Computed values

At the r2SCAN+U level, plutonyl sulfate (PuO2(SO4)) [P21/c] shows a n(O 2p) per atom summed over filled states of 4.6 and a centroid of the occupied O 2p PDOS (E_VBM = 0) of -2.71 eV.

According to r2SCAN+rVV10, Pa2O2Se2S [R-3m] has an electron density-of-states effective mass of 1.1 m₀, a conduction band effective density of states Nc at room temperature of 3e+19 per cm³, a CB1–CB2 separation of 0.46 eV, an effective hole mass of 0.84 m₀, a density-of-states mass md* for holes of 1.6 m₀ and a hole effective density of states (Nv) at room temperature of 5.2e+19 per cm³.

At the r2SCAN meta-GGA level, Ti3C2 [Fddd] shows an elastic shear modulus of 133 GPa, a Young's modulus of 322 GPa, a lateral contraction ratio ν of 0.21, a density of 4.59 g/cm^3, a bulk modulus B of 183 GPa and an A^U of 0.04.

According to r2SCAN+rVV10, amorphous Ti89Si11 oxide (remark: a learned potential made the glass) has a density of 3.675 g/cm^3, a Young's modulus of 106 GPa, an average cation CN of 5.40, an average bond length of 1.909 Å and a formation energy per atom of -3.24 eV per atom.

According to r2SCAN meta-GGA, MgIn3Ga3 [R-3] has a reflectivity at 450 nm of 90 %, a reflectivity at 550 nm of 90 %, a reflectivity at 633 nm of 90 % and a reflectivity at 650 nm of 89 %.

According to r2SCAN meta-GGA, La6FeAu2 [P21/c] has an atomic volume of 31.2 Å³/atom.

According to DFT (PBEsol), Tl2CdSnTe3Se [Cm] (remark: without LO-TO splitting) has a highest optical phonon frequency at Γ of 126 1/cm.

According to r2SCAN meta-GGA, lithium triniobate (LiNb3O8) [C2/c] has a r2SCAN gap without SOC of 3.37 eV. As measured, LiNb3O8 (P21/c) has a band gap of 3.76 eV (powder, diffuse reflectance).

At the r2SCAN+rVV10 level, a tetragonal In(110)/cubic TmMg(100) stack shows a W_sep of 2.33 J/m^2, a shortest film–substrate distance of 3.02 Å and a contact potential of 0.933 eV.

At the r2SCAN meta-GGA level, LaNiP2 [I-4m2] shows a ρ × λ (worst axis) of 18.0 ×10⁻¹⁶ Ω m².

At the DFT (PBEsol) level, a Hf dopant on an In site (Hf(In)) (site 2 of 4) in In4AlAs3Sb2 [P1] (site fraction 1/12) (remark: doubtful) shows a cell spin magnetic moment of 0.469 Bohr magnetons and a maximum spin magnetic moment on a single atom of 0.160 Bohr magnetons.

At the r2SCAN+rVV10 level, CsKCd2P2 [P-3m1] shows an electron density-of-states effective mass of 0.12 m₀, a conduction band effective density of states Nc at room temperature of 1e+18 per cm³, a CB1–CB2 separation of 0.52 eV, an effective hole mass of 0.41 m₀, a density-of-states mass md* for holes of 1.1 m₀ and a hole effective density of states (Nv) at room temperature of 2.8e+19 per cm³.

At the r2SCAN meta-GGA level, Ti5CO2N2 [R-3m] shows a shortest Ti–N bond length of 2.07 Å, a shortest Ti–C bond length of 2.08 Å and a shortest Ti–O bond length of 2.18 Å.

At the r2SCAN+rVV10 level, Ca4SbAsI2 [P2/m] shows a n(Sb 5s) per atom summed over filled states of 1.7, a centroid of the occupied Sb 5s PDOS (E_VBM = 0) of -8.03 eV, a n(Sb 5p) per atom summed over filled states of 5.0, a centroid of the occupied Sb 5p PDOS (E_VBM = 0) of -0.98 eV, a n(As 4s) per atom summed over filled states of 1.8 and a centroid of the occupied As 4s PDOS (E_VBM = 0) of -9.41 eV.

At the PET-OMat-S+D3(BJ) (machine-learned potential) level, In2GaAlAs4 [P-4m2] (on the lattice of In2GaAlSb4) shows a lowest optical phonon frequency at Γ (imaginary shown as negative) of 49.22 1/cm.

At the r2SCANh level, DyAs [Fm-3m] shows a ΔHf of -1.86 eV per atom. In experiments on DyAs (Fm-3m), the formation enthalpy is -78.1 kcal/mol (NaCl structure).